Calculated properties

Calculations on SrSc2Se4 [Cmcm] with r2SCAN and r2SCAN+rVV10 yield a static relative permittivity of 21.6. With r2SCAN+rVV10 and PBEsol+U, we obtain for Sr2MnAs2 [Ibam] a static relative permittivity of 16.4. Calculations on LiCrW2O8 [C2/c] with r2SCAN+U and HSE06 yield a static relative permittivity of 15.9. With r2SCAN meta-GGA, we obtain for La2O(CN2)2 [C2/c] a static relative permittivity of 14.0. Calculations on zinc-blende AlP with r2SCAN meta-GGA yield a static relative permittivity of 9.5. When AlP (F-43m) is measured, the static permittivity is 9.83. Calculations on BeCu2SiS4 [I-42m] with GGA-PBEsol yield a static relative permittivity of 9.4. Calculations on LiNbO3-type LiTaO3 (+1.6% biaxial (10-10) strain at constant perpendicular cell length) with GGA-PBEsol yield a static relative permittivity of 42.3. Experimentally, unstrained LiTaO3 (R3c) has a static permittivity of 42 (single crystal, for X112°-Y SAW cut). With GGA-PBEsol, we obtain for delafossite CuAlO2 [R-3m] (+1.6% [11-20] uniaxial strain, lateral dimensions fixed) a static relative permittivity of 9.7. Experiment gives unstrained CuAlO2 (R-3m) a static permittivity of 9.3 (single crystal, in the basal plane, infrared reflectance and fringe fit).